Gadolinium's first electron affinity is 0.21 eV.

The measured first electron affinity of terbium is 0.13 eV.

What is the first electron affinity of dysprosium? It is 0.015 eV.

The first electron affinity of ytterbium is not positive, as its atom forms no stable anion.

Tables give the first electron affinity of lutetium as 0.24 eV.

The measured first electron affinity of hafnium is 0.18 eV.